Calculated properties

We ran DFT (r2SCAN) on Na4Ga3Si3O12Cl [P-43n] and found that its rms displacement along one axis at 298 K (Na) is 0.128 Å, its rms displacement along one axis at 298 K (Ga) is 0.086 Å, its rms displacement along one axis at 298 K (Si) is 0.082 Å, its rms displacement along one axis at 298 K (O) is 0.108 Å and its rms displacement along one axis at 298 K (Cl) is 0.145 Å.
We ran DFT (r2SCAN) on MoMn2GaN [P4/mmm] and found that its mean Bader basin volume (Mo) is 15.4 Å³, its mean Bader basin volume (Mn) is 11.3 Å³, its mean Bader basin volume (Ga) is 16.5 Å³ and its mean Bader basin volume (N) is 8.9 Å³.
We ran hybrid DFT (HSE06) on a (001) slab of IrPTe [P2_13] (9.0 Å film) and found that its surface electron affinity is 4.5 eV.
When Si on Al's site next to Y on Al's site in wurtzite AlN [P63mc] is calculated with hybrid DFT (HSE06) (remark: shallow levels aren't counted), the highest stable charge is 1 e and the lowest stable charge is -1 e.
We ran DFT (r2SCAN) on FrP3O8 [P-3] and found that its distance to the next valence band is 0.00 eV.
When TlPbCeCl6 [P-31c] is calculated with r2SCAN+U, the sizes of spin moments (with spin-orbit coupling, Ce) is 0.98 μB and the net spin moment (with spin-orbit coupling) is 0.99 μB per formula unit.
When Cs2SbBr5 [I4mm] is calculated with r2SCAN+rVV10, the band centre from the valence band top (filled shells, Br 4p) is -1.67 eV.
We ran r2SCAN+rVV10 on Rb3Sc3HfSe8 [R-3m] and found that its rms displacement along one axis at 298 K (Rb) is 0.136 Å, its rms displacement along one axis at 298 K (Sc) is 0.096 Å, its rms displacement along one axis at 298 K (Hf) is 0.095 Å and its rms displacement along one axis at 298 K (Se) is 0.094 Å.
When the Bi 4f core level of HfRhBi [F-43m] (reference: bismuth, in space group 166) is calculated with DFT (r2SCAN), the binding energy from the valence band top is 156.89 eV, the binding energy shift is -0.11 eV, the initial state part of the shift is -0.23 eV and the screening part of the shift is 0.13 eV.
We ran DFT (r2SCAN) on Rb3Lu(AsO4)2 [P-3m1] and found that its formation energy is -2.2 eV/atom.
When YAcPuO6 [P-31c] is calculated with r2SCAN+U, the mean Bader charge (Y) is 2.22 e, the mean Bader charge (Ac) is 2.39 e, the mean Bader charge (Pu) is 2.66 e and the mean Bader charge (O) is -1.21 e.
When Li2Ni3(P2O7)2 [P2_1/c] is calculated with r2SCAN+U, the bulk modulus is 91 GPa.
Measurements on CaSiF6 (phase not stated) find a density of 2.66 g/cm³ (291 K). When calcium fluosilicate [Fm-3m] is calculated with DFT (r2SCAN), the density is 2.49 g/cm³, the energy above competing phases is -60 meV/atom and the cohesive energy is 5.27 eV/atom.
When C2/m NbTe2(20-1) on C2/m Hf2Te(100) is calculated with r2SCAN+rVV10, the work of separation is 1.09 J/m², the shortest distance across is 2.83 Å and the contact potential is 0.91 eV.
We ran r2SCAN+rVV10 on Cs2AsH [Cmcm] and found that its quadrupole coupling size (As) is 212 MHz, its highest NQR line (As) is 106 MHz, its field gradient Vzz (H) is 1.42 ×10²¹ V/m², its field gradient's asymmetry (H) is 0.00, its quadrupole coupling size (H) is 0.098 MHz and its highest NQR line (H) is 0.073 MHz.
We ran hybrid DFT (HSE06) on a (110) slab of α-manganese(IV) fluoride (outermost layer a half-occupied layer of F, subsurface a half-occupied layer of F, F and F, from the bulk band edges) and found that its surface electron affinity is 8.6 eV.
When TiV2O7 [Pa-3] is calculated with r2SCANh, the theoretical band gap is 3.2 eV.
When Mg2Pd2Zn [Immm] is calculated with DFT (r2SCAN), the mean Bader basin volume (Mg) is 6.5 Å³, the mean Bader basin volume (Pd) is 27.8 Å³ and the mean Bader basin volume (Zn) is 16.7 Å³.
Experiment gives MgF2 (P42/mnm) a band gap of 12.4 eV (reflectance). We ran QSGW on rutile MgF2 [P42/mnm] (on the r2SCAN structure) and found that its theoretical band gap is 14.9 eV.
When manganese(IV) carbonate [P2_1/c] (at 300 K) is calculated with r2SCAN+U, the lattice thermal conductivity is 9.7 W/(m K), the isotopically pure lattice thermal conductivity is 9.7 W/(m K), the lattice thermal conductivity in 100 nm grains is 6.6 W/(m K), the lattice thermal diffusivity is 4.1 mm²/s, the isochoric heat capacity is 2.36 MJ/(m³ K) and the heat capacity weighted anharmonic linewidth percent of frequency is 1.3.
We ran DFT (r2SCAN) on Na3CeTi2Se6 [C2/m] and found that its formation energy is -1.6 eV/atom.
We ran hybrid DFT (HSE06) on lithium hexafluorotitanate(III) [C2/c] and found that its sizes of the largest moments within atomic spheres (Ti) is 0.71 μB.
When Rb2CaMnBr6 [R-3] is calculated with r2SCAN+U+rVV10, the energy above hull is 21 meV/atom and the density is 3.83 g/cm³.
When O on the As site in BeAs2 [C2/c] (site 8f at 0.17 0.06 0.93, in the growth that favours it most) is calculated with r2SCAN with HSE06 band edges, the formation energy with Fermi level at valence band top (charge -1) is 4.32 eV, the formation energy with Fermi level at valence band top (charge -2) is 5.36 eV and the formation energy with Fermi level at valence band top (charge -3) is 6.95 eV.
When ScAgSn [P6_3mc] is calculated with DFT (r2SCAN), the interband ε2 (3 eV) is 14 and the interband ε2 (5 eV) is 7.1.
Experiment gives Co2SiO4 (Pnma) a shear modulus of 62 GPa (ultrasonic resonance) and a Poisson's ratio of 0.316 (olivine, single crystal, 298 K, Hill average of single-crystal constants, resonance). When dicobalt silicate [Pnma] is calculated with r2SCANh, the isotropic shear modulus is 66.5 GPa, the isotropic Young's modulus is 175 GPa, the isotropic Poisson's ratio is 0.312, the elastic constant C11 is 207 GPa, the elastic constant C12 is 106 GPa and the elastic constant C13 is 109 GPa.
When La5GeS5 [C2/m] is calculated with r2SCAN+rVV10, the formation energy is -2.2 eV/atom.
When C18H20N6O10 [C2] is calculated with r2SCAN+rVV10, the elastic constant (C44) is 5.3 GPa, the elastic constant (C55) is 10.8 GPa, the elastic constant (C66) is 7.2 GPa, the elastic constant (C15) is 12.1 GPa, the elastic constant (C25) is 0.6 GPa and the elastic constant (C35) is 5.5 GPa.
We ran hybrid DFT (HSE06) on neutral antisite Pt on the Cu sublattice (next to 9 Cu and 4 Pt) in PtAgCu3 [I4mm] (25-atom cell, from the pure elements) (remark: doubtful: it includes the strain energy of another functional's geometry) and found that its formation energy is 0.0 eV.
When electron transport in K2CdPb [Cmcm] is calculated with r2SCAN+SOC (remark: The undoped crystal's own electrons and holes change the coefficient by 10 μV/K or more up to 10¹⁸ per cm³ at 300 K, up to 10¹⁹ at 600 K and up to 10²⁰ at 900 K, and the second set's often at heavier doping and lower temperature too. Those values hang on the gap, and on giving electrons and holes the same relaxation time. r2SCAN usually makes a gap too narrow. HSE06 gives these bands a gap of 0.36 eV), the Seebeck coefficient at 600 K (doping 1e+18 per cm³) is -94 μV/K, the Seebeck coefficient at 600 K (doping 1e+19 per cm³) is -153 μV/K, the Seebeck coefficient at 600 K (doping 1e+20 per cm³) is -202 μV/K and the Seebeck coefficient at 600 K (doping 1e+21 per cm³) is -68 μV/K.
We ran DFT (r2SCAN) on Cu3SiSeS3 [Cm] and found that its width of hyperbolic range is 0.00 eV and its mean interband ε2 from 800 to 2500 nm is 4.9.
When Y2Mg3Au4 [P-3m1] is calculated with DFT (r2SCAN), the unscreened plasma energy of free electrons is 4.72 eV, the least unscreened plasma energy over polarisations is 4.00 eV, the lowest plasmon is 11.76 eV, the plasmonic quality −ε1/ε2 at 633 nm is 0.87, the sunlight absorbed by an opaque piece is 32 % and the daylight through a 10 nm film is 38 %.